First-principles data

We ran DFT-r2SCAN on CaScAu4Zn2 (#166) and found that its average volume per atom is 19.0 Å³/atom. When PbBiO2Cl (Cmcm) is measured, the volume is 19.49 Å³/atom (diffraction). When perite (PbBiO2Cl) is calculated with DFT-PBEsol, the average volume per atom is 19.2 Å³/atom.